Calculations on monoclinic C15H11I2MnN3 (#15) with r2SCAN+rVV10 yield a theoretical energy gap of 1.36 eV.
With r2SCANh, we obtain for orthorhombic Ba3Ti2O7 (#44) (biaxial ε_∥ = -3%, (010) plane) a theoretical energy gap of 3.23 eV.
With HSE, we obtain for a random alloy of Sc0.1In0.9NbO4 (P2/c) a theoretical energy gap of 4.83 eV.
Calculations on a (100)-oriented surface of monoclinic SrPt2SnAs (#11) (film 9.1 angstroms in thickness) with HSE yield a theoretical energy gap of 0.00 eV.
Calculations on monoclinic Tl2CrPaSe4 (#10) with HSE yield a theoretical energy gap of 0.15 eV.
With GW (G0W0 from PBE), we obtain for orthorhombic B3P2As (#25) (under 4 GPa pressure) a theoretical energy gap of 1.71 eV.
With rMGGAC, we obtain for monoclinic ordered ZrIrSi0.75Ge0.25 (#6) a theoretical energy gap of 0.00 eV.
With GW (G0W0 from HSE06), we obtain for kyanite (Al2SiO5) (#2) (uniaxial strain ε = -1.5% along [010]) a theoretical energy gap of 9.27 eV. In the lab, unstrained Al2SiO5 (kyanite, P-1) shows a band gap of 9.4 eV (300 K, normal-incidence specular reflectance).
Calculations on Rb2NaAgTiS4 (C222) with HSE yield a theoretical energy gap of 2.85 eV.
Calculations on tetragonal ScTi2Zn3 (#123) with r²SCAN yield a theoretical energy gap of 0.00 eV.
Calculations on monoclinic Pb2CuCl6 (#14) with HSE yield a theoretical energy gap of 2.66 eV.
With HSE, we obtain for monoclinic C8H10K2O10 (#14) a theoretical energy gap of 6.27 eV.
Calculations on monoclinic Na2HfSe2S (#12) with HSE yield a theoretical energy gap of 2.48 eV.
With GW (G0W0 from r2SCAN), we obtain for CaY2GeO6 (R-3) a theoretical energy gap of 6.31 eV.
With HSE, we obtain for MgHfN2 (Pnma) a theoretical energy gap of 2.64 eV.
Calculations on triclinic C10H10Cl2CdN6O2 (#2) (biaxial ε_∥ = +2.4%, (001) plane) with r2SCAN+D3(BJ) yield a theoretical energy gap of 2.85 eV.
With rVV10, we obtain for WHf3Se8 (P-6m2) (on the lattice of WHf3S8) a theoretical energy gap of 0.00 eV.
With GW (G0W0 from HSE06), we obtain for orthorhombic Cd3S2Se (#36) a theoretical energy gap of 2.31 eV.
With r²SCAN, we obtain for rhombohedral ordered In0.125Ga0.5Al0.375Sb (#160) a theoretical energy gap of 0.40 eV.
With rVV10, we obtain for C6H12N3OP (R3m) (at 2 GPa) a theoretical energy gap of 3.85 eV.
With WC, we obtain for CaTiO3 (R3c) a theoretical energy gap of 2.64 eV. When CaTiO3 (orthorhombic perovskite, Pnma) is measured, the band gap is 3.5 eV.
Calculations on trigonal Ir2Pt (#164) with HSE yield a theoretical energy gap of 0.00 eV.
With HSE, we obtain for orthorhombic Co3Ir (#25) a theoretical energy gap of 0.00 eV.
With LDA, we obtain for monoclinic Sr2SOCl2 (#5) a theoretical energy gap of 1.83 eV.
Calculations on monoclinic Hg11Ga4As4Br16 (#12) with r2SCAN+rVV10 yield a theoretical energy gap of 1.57 eV.
With HISS, we obtain for hexagonal VCo3 (#194) ((0001) plane strained biaxially by +3%, remaining dimensions unchanged) a theoretical energy gap of 0.00 eV.
Calculations on cubic perovskite strontium ferrate(IV) (#221) (biaxial ε_∥ = +1%, (001) plane) with PBEsol+DMFT yield a theoretical energy gap of 0.00 eV. Measurements on SrFeO3 (Pm-3m) find a band gap of 0.0 eV (film, ellipsometry).
Calculations on monoclinic BiMnF5 (#15) with HSE yield a theoretical energy gap of 4.18 eV.
Calculations on AsIn2AlO6 (R3) with HSE yield a theoretical energy gap of 3.27 eV.
Calculations on triclinic LiUO2(PO4) (lithium uranyl phosphate) (#2) with HSE yield a theoretical energy gap of 4.23 eV.
With r2SCAN+rVV10, we obtain for a (010)-oriented surface of monoclinic SrMn2F6 (#12) (film 6.1 angstroms in thickness) (remark: not the ground state) a theoretical energy gap of 2.79 eV.
Calculations on monoclinic K6IBr5 (#12) with HSE yield a theoretical energy gap of 5.34 eV.